Calculated properties

1. hexagonal CeIr5 (space group P6/mmm): r2SCAN meta-GGA energy above hull 59 meV/atom, cohesive energy 6.98 eV/atom, states at Fermi level 1.10 per eV per atom, unenhanced Sommerfeld coefficient 15.54 mJ/(mol K²), density 17.58 g/cm³, formation energy with spin-orbit coupling -0.398 eV/atom
2. tetragonal Zn8In (space group I4/mmm): r2SCAN meta-GGA energy above hull 74 meV/atom, cohesive energy 1.50 eV/atom, states at Fermi level 0.28 per eV per atom, unenhanced Sommerfeld coefficient 5.94 mJ/(mol K²), density 7.53 g/cm³
3. tetragonal Ti5CuSb2 (space group I4/mcm): r2SCAN meta-GGA volume at 300 K 17.59 Å³/atom, density at 300 K 6.45 g/cm³, static bulk modulus 120 GPa, bulk modulus at 0 K 118 GPa, bulk modulus at 300 K 115 GPa, heat capacity at constant pressure at 300 K 195.2 J/(mol K)
4. Sr2Pd5Sb3 (space group Ibam): r2SCAN meta-GGA energy above hull 42 meV/atom, cohesive energy 3.93 eV/atom, states at Fermi level 0.57 per eV per atom, unenhanced Sommerfeld coefficient 13.5 mJ/(mol K²), density 7.93 g/cm³, formation energy with spin-orbit coupling -0.754 eV/atom
5. cubic Sc6Ga2O (space group Fm-3m): GGA-PBEsol lowest optical phonon at the zone centre (negative if imaginary) 80.58 cm⁻¹, mean linear thermal expansion coefficient at 300 K 11.66 10⁻⁶/K, mean Grüneisen parameter at 300 K 1.411, heat capacity at constant pressure at 300 K 214.56 J/(mol K), entropy at 298.15 K 275.67 J/(mol K)
6. monoclinic SrBeF4 (strontium tetrafluoroberyllate) (space group P2_1/c): r2SCAN meta-GGA vibrational entropy (50 K) 12.0 J/(mol K), vibrational entropy (100 K) 40.8 J/(mol K), vibrational entropy (200 K) 96.0 J/(mol K), vibrational entropy (298 K) 138.6 J/(mol K), vibrational entropy (600 K) 228.0 J/(mol K), vibrational entropy (1000 K) 300.6 J/(mol K)
7. cubic barium silicide (BaSi2): PET-OMAD-S (machine-learned potential) lowest optical phonon at the zone centre (negative if imaginary) 57.79 cm⁻¹, mean linear thermal expansion coefficient at 300 K 12.09 10⁻⁶/K, mean Grüneisen parameter at 300 K 1.204, heat capacity at constant pressure at 300 K 69.63 J/(mol K), entropy at 298.15 K 96.90 J/(mol K); vs experiment: BaSi2 (Pnma): linear thermal expansion coefficient = 8.2 10⁻⁶/K (293 to 923 K)
8. C4H11GaN2S2 (space group P21/c): r²SCAN+rVV10 isochoric heat capacity (50 K) 46 J/(mol K), isochoric heat capacity (100 K) 86 J/(mol K), isochoric heat capacity (200 K) 136 J/(mol K), isochoric heat capacity (298 K) 178 J/(mol K), isochoric heat capacity (600 K) 290 J/(mol K), isochoric heat capacity (1000 K) 374 J/(mol K)
9. orthorhombic RuAs (ruthenium monoarsenide) (space group Pnma): r2SCAN meta-GGA energy above hull 32 meV/atom, cohesive energy 4.89 eV/atom, states at Fermi level 0.17 per eV per atom, unenhanced Sommerfeld coefficient 0.82 mJ/(mol K²), density 9.60 g/cm³
10. trigonal CsLi2Sb (space group P-3m1): r²SCAN+rVV10, harmonic, at constant volume harmonic heat capacity at 298 K by r2SCAN 92.4 J/(mol K)
11. monoclinic AgCrO2F2 (space group P2_1/m): r²SCAN+U vibrational entropy (50 K) 16.8 J/(mol K), vibrational entropy (100 K) 46.8 J/(mol K), vibrational entropy (200 K) 103.2 J/(mol K), vibrational entropy (298 K) 148.2 J/(mol K), vibrational entropy (600 K) 240.6 J/(mol K), vibrational entropy (1000 K) 314.4 J/(mol K)
12. CuInZrS3 (space group P21/m): r2SCAN meta-GGA isochoric heat capacity (50 K) 49.8 J/(mol K), isochoric heat capacity (100 K) 91.8 J/(mol K), isochoric heat capacity (200 K) 128.4 J/(mol K), isochoric heat capacity (298 K) 139.2 J/(mol K), isochoric heat capacity (600 K) 147.0 J/(mol K), isochoric heat capacity (1000 K) 148.8 J/(mol K)
13. rhombohedral Sc2O3 (scandium(III) oxide) (space group R-3): GGA-PBEsol lowest optical phonon at the zone centre (negative if imaginary) 192.0 cm⁻¹, mean linear thermal expansion coefficient at 300 K 6.048 10⁻⁶/K, mean Grüneisen parameter at 300 K 1.006, heat capacity at constant pressure at 300 K 96.30 J/(mol K), entropy at 298.15 K 82.50 J/(mol K); vs experiment: Sc2O3 (Ia-3): linear thermal expansion coefficient = 8.1 10⁻⁶/K (single crystal), heat capacity = 94.55 J/(mol K) (300 K), standard entropy = 77 J/(mol K) (298.15 K, evaluated compilation)
14. tetragonal MgMn4Pd15 (space group P4/mmm): r2SCAN meta-GGA energy above hull 2 meV/atom, cohesive energy 4.19 eV/atom, states at Fermi level 0.83 per eV per atom, unenhanced Sommerfeld coefficient 39.2 mJ/(mol K²), density 10.24 g/cm³
15. cubic MnNb (space group Pm-3m): r2SCAN meta-GGA mean linear thermal expansion coefficient at 300 K 5.195 10⁻⁶/K, mean Grüneisen parameter at 300 K 1.361, heat capacity at constant pressure at 300 K 46.04 J/(mol K), entropy at 298.15 K 51.94 J/(mol K)
16. orthorhombic CoNi3Si2 (space group Pmn2_1), double counting: fixed, bands: r2scan, kelvin: 600: r²SCAN+DMFT at 600 K with a fixed double counting magnetic ions' share of the states at the poorer edge of the gap by DMFT, taken as 0 if there is no gap or a wide band sets it 0.00 %, electronic heat capacity coefficient by DMFT 6 mJ/(mol K²)
17. hexagonal AlTi4N3 (space group P6_3/mmc): r²SCAN with the coupling to phonons Sommerfeld coefficient γ in r2SCAN, with any correction for spin-orbit coupling 2.76 mJ/(mol K²); vs experiment: Sommerfeld coefficient = 8.16 mJ/(mol K²) (adiabatic calorimetry)
18. SrBi2FeO6 (space group R3): r²SCAN+U energy above hull 132 meV/atom, states at Fermi level 0.04 per eV per atom, unenhanced Sommerfeld coefficient 1.0 mJ/(mol K²), density 7.45 g/cm³, formation energy with spin-orbit coupling -1.593 eV/atom
19. orthorhombic Hf4PdN2 (space group Cmcm): r2SCAN meta-GGA energy above hull 27 meV/atom, cohesive energy 6.93 eV/atom, states at Fermi level 0.45 per eV per atom, unenhanced Sommerfeld coefficient 7.49 mJ/(mol K²), density 13.32 g/cm³, formation energy with spin-orbit coupling -1.340 eV/atom
20. tetragonal LiCuO (space group I4/mmm): r2SCAN meta-GGA vibrational entropy (50 K) 4.8 J/(mol K), vibrational entropy (100 K) 16.8 J/(mol K), vibrational entropy (200 K) 41.1 J/(mol K), vibrational entropy (298 K) 61.8 J/(mol K), vibrational entropy (600 K) 107.1 J/(mol K), vibrational entropy (1000 K) 143.7 J/(mol K)
21. trigonal CoAl5 (space group P-3m1): PBEsol+DMFT electronic heat capacity coefficient γ 13.572 mJ/(mol K²)
22. cubic Sc7HfIr16Al8 (space group Fm-3m): r²SCAN, harmonic ratio of the lowest phonon gap's upper edge to its lower (1 if there is no gap) by r2SCAN 1.12, zero-point energy by r2SCAN 38.0 meV per atom, vibrational entropy at 298 K by r2SCAN 938 J/(mol K)
23. orthorhombic La3Au5 (space group Fdd2): r2SCAN meta-GGA energy above hull 42 meV/atom, cohesive energy 4.46 eV/atom, states at Fermi level 0.61 per eV per atom, unenhanced Sommerfeld coefficient 11.52 mJ/(mol K²), density 11.49 g/cm³, formation energy with spin-orbit coupling -0.868 eV/atom
24. orthorhombic Ba2AlSnS5 (space group Cmc2_1): r²SCAN+rVV10 energy above hull 75 meV/atom, cohesive energy 4.61 eV/atom, states at Fermi level 0.14 per eV per atom, unenhanced Sommerfeld coefficient 2.97 mJ/(mol K²), density 4.16 g/cm³, formation energy with spin-orbit coupling -1.605 eV/atom